Simulation summary

With r2SCAN+U, we obtain for CrVP2O8F2 (space group No. 2) (600 K) a percentage ratio of third-order to harmonic forces under classical thermal sampling of 21, a percentage of the inverse lifetime of heat-carrying phonons due to four-phonon collisions of 13 and a Wigner coherence term as a percentage of total κL of 14. With r²SCAN, we obtain for the Ir-Sn compound Ir5Sn7 (space group No. 107) a K0 of 156 GPa. Calculations on cesium calcium magnesium fluoride (Cs4CaMg3F12) (space group No. 166) with r2SCAN shifted to the HSE06 gap yield a refractive index perpendicular to the c axis at 589 nm of 1.50 and a refractive index n in the crystallographic c direction at λ = 589 nm of 1.49. Calculations on alpha-gadolinium pyrosilicate with HSE06 yield a theoretical E_gap of 6.41 eV. With r2SCAN+rVV10 with HSE06 band edges, we obtain for Fm-3m Mg2Ge (111) with a P63/mmc TaS2 (0001) overlayer (remark: this method failed a lab check: a barrier's change between two metals on one substrate) a Schottky barrier Φn of 0.51 eV and a Schottky barrier Φp of -0.09 eV. Calculations on lanthanum nickel silicide (LaNiSi) (space group No. 109) with r²SCAN yield a ħω_p of 2.7 eV, an RMS Fermi speed of 0.26 ×10⁶ m/s, a density of states at the Fermi level for both spins of 0.87 per eV per atom, a total e–ph coupling constant of 0.77, a transport electron-phonon coupling constant of 0.81 and a phonon energy at which the cumulative transport electron-phonon coupling reaches half its total of 15 meV. In the lab, it shows an electron–phonon coupling constant of 0.48 (polycrystal, by McMillan's formula, from Tc and the calorimetric Debye temperature). With HSE06 with spin–orbit coupling, we obtain for p-type carriers in Rb2Si4O9 (space group No. 176) a highest power factor normalised by the relaxation time at 300 K of 15 ×10¹⁰ W/(m K² s), a highest power factor normalised by the relaxation time at 600 K of 28 ×10¹⁰ W/(m K² s) and a highest power factor normalised by the relaxation time at 900 K of 31 ×10¹⁰ W/(m K² s). Calculations on MgZnMn2O6 (space group R3) with r2SCAN+U yield a Curie temperature TC of 38 K, a mean-field ordering temperature of 58 K, a Curie–Weiss temperature of 58 K, a bandwidth of spin-wave excitations of 16 meV, a quadratic spin-wave dispersion coefficient of 19 meV Å² and a micromagnetic exchange constant of 0.47 pJ/m. With MACE-MPA-0 (machine-learned potential), we obtain for Zr2FeRuCo8 (space group P-4m2) a mixing energy relative to ZrFeCo4 and ZrRuCo4 in the F-43m structure of 5.724 meV atom⁻¹. Calculations on a neutral vacancy on the Sn sublattice in Ti-Cu-Sn compound Ti2CuSn (space group No. 123) (32-atom simulation cell) with r²SCAN yield a mean outward displacement of first-shell atoms from the defect site of -0.064 Å and a largest displacement of a host atom of 0.143 Å. With r2SCAN+rVV10, we obtain for chalcopyrite lithium aluminum telluride a band gap pressure coefficient of -71.7 meV/GPa, a theoretical change in band gap per unit volumetric strain of 2.28 eV, a theoretical slope of the minimum direct gap vs. ln(V/V0) of 2.28 eV and a K of 31.8 GPa. With r2SCAN with HSE06 band edges, we obtain for O on As's site in Mg3As2 (space group Ia-3) (site 24d at 0.27 0 0.25) an unpaired electron number in the q = +1 state of 0.00, an unpaired electron number in the q = 0 state of 1 and an unpaired electron number in the q = -1 state of 0.00. With r²SCAN, we obtain for niobium ruthenium zinc boride (Nb2Ru5ZnB2) (space group No. 127) a bare Drude plasma energy of 3.77 eV, a smallest principal value of unscreened ħω_p of 2.46 eV, an energy of the lowest plasmon mode of 15.06 eV, a solar absorptivity of the opaque material of 44 %, a T_vis of a 10 nm film of 15 % and a bandwidth of hyperbolic dispersion of 0.00 eV. Calculations on TlLi2AsI6 (space group No. 148) (uniaxial [0001] strain of -1%) with HSE06 yield a theoretical E_gap of 2.60 eV. Calculations on Hf3Ru2Cu (space group P4/mmm) with r2SCAN+rVV10 yield a density of electronic states g(E) within roughly 0.2 eV on either side of the Fermi level of 0.485 states/eV per atom. Calculations on Pd2Pt3Zn2 (space group C2/m) with r²SCAN yield a real part of the dielectric constant at a wavelength of 633 nm of -13 and a dielectric loss factor ε″ at 633 nm wavelength of 20. With r²SCAN, we obtain for the Mg-Hf-Ir compound MgHf3Ir4 (space group No. 166) a bare Drude plasma energy of 4.98 eV, a smallest principal value of unscreened ħω_p of 4.78 eV, an energy of the lowest plasmon mode of 16.47 eV, a solar absorptivity of the opaque material of 47 %, a T_vis of a 10 nm film of 37 % and a bandwidth of hyperbolic dispersion of 0.00 eV. Calculations on Ta2VO6 (space group P42/mnm) (at 600 K) with r2SCAN+U yield a percentage ratio of third-order to harmonic forces under classical thermal sampling of 22, a percentage of the inverse lifetime of heat-carrying phonons due to four-phonon collisions of 19 and a Wigner coherence term as a percentage of total κL of 16. With r²SCAN, we obtain for sodium cadmium plutonium oxide (NaCd2PuO6) (space group No. 146) a distance to the convex hull of 67 meV atom⁻¹, a cohesive energy (E_coh) of 4.21 eV atom⁻¹, a ρ of 7.10 g/cm3 and a ΔEf with SOC of -1.928 eV atom⁻¹. Calculations on V2CSe (space group No. 194) with r²SCAN (remark: The state that began with all its spins parallel has lost its moments, and lies 3.1 meV per spin above this order in r2SCAN, which is far less than parallel spins do in the model. So its spins don't follow the model, and none of these values can be relied on) yield a Neel temperature of 78 K, a mean-field ordering temperature of 114 K, a Curie–Weiss temperature of -114 K and a bandwidth of spin-wave excitations of 173 meV. With r²SCAN, we obtain for ordered In0.2Ga0.4Al0.4 (space group No. 127) an Im ε_inter at ħω = 0.5 eV of 191, an Im ε_inter at ħω = 0.75 eV of 102, an Im ε_inter at ħω = 1 eV of 67, an Im ε_inter at ħω = 1.25 eV of 104, an Im ε_inter at ħω = 1.5 eV of 53 and an Im ε_inter at ħω = 2 eV of 18. With r²SCAN, we obtain for Ba11Os4O24 (space group I41/a) a distance to the convex hull of 0.0 meV atom⁻¹, a cohesive energy (E_coh) of 5.52 eV atom⁻¹, a ρ of 7.02 g/cm3 and a ΔEf with SOC of -2.369 eV atom⁻¹. With r²SCAN, we obtain for the Cu-Au-In compound CuAu6In (space group No. 123) a maximum ρλ over the transport axes of 9.81 ×10⁻¹⁶ Ω m². Calculations on 1:2 ordered perovskite barium nickel niobate with r2SCAN+U yield a magnetization M of 0.00 μB/atom. Measurements on it find a saturation moment per atom of 0.1467 μB (polycrystal, in a saturating field, 1.4 K, high-field DC magnetization). Calculations on stannite-type copper cadmium tin selenide with HSE12 yield a theoretical minimum direct band gap of 0.949 eV. As measured, Cu2CdSnSe4 (I-42m) has a band gap of 0.96 eV. With r2SCAN+rVV10, we obtain for C8H4CuN4NiS4 (space group No. 131) a formation energy from the elements of 0.06 eV atom⁻¹. Calculations on a Ti interstitial defect in 4H-silicon carbide (space group No. 186) with DD-RSH-CAM yield a zero-phonon line for hole capture in charge state +1 of 2.08 eV, a relaxation energy for hole capture in charge state +1 of 0.33 eV, a mean phonon energy of the q → q + 1 hole-capture transition with q = +1 of 92 meV and a free-to-bound emission peak (radiative hole capture, initial q = +1) of 1.75 eV. With r²SCAN, we obtain for barium gallium oxide (BaGa4O7) (space group No. 31) (600 K) a percentage ratio of third-order to harmonic forces under classical thermal sampling of 24, a percentage of the inverse lifetime of heat-carrying phonons due to four-phonon collisions of 26 and a Wigner coherence term as a percentage of total κL of 51. With MS2, we obtain for gallium aluminum nitride (Ga2AlN3) (space group No. 119) a theoretical E_gap of 2.41 eV. As measured, Ga2AlN3 (alloy, P63mc) has a band gap of 4.09 eV (film, photoluminescence peak). With HSE06, we obtain for the Mg-Cu-Ag compound Mg3Cu2Ag3 (space group No. 189) (same cell size and shape as Mg3Pd2Ag3) a theoretical E_gap of 0.00 eV. With r2SCAN+rVV10, we obtain for C16H8F4N2S2 (space group P21/c) an electron density-of-states effective mass of 6.5 m_0, an effective DOS Nc (T = 300 K) of 4.2e+20 per cm³, an energy separation to the next conduction band of 0.00 eV, a hole effective mass of 5.3 m_0, a density-of-states mass md* for holes of 4.3 m_0 and an effective density of states in the valence band at 300 K of 2.3e+20 per cm³. Calculations on the Nb-V-W-Mo compound Nb2VW2Mo4 (space group No. 12) with r²SCAN yield a size of the V NMR quadrupolar coupling CQ of 0.680 MHz, a max. NQR freq. (V) of 0.135 MHz, a Vzz(W) of -2.43 ×10²¹ V/m² and an EFG asymmetry (W) of 0.15.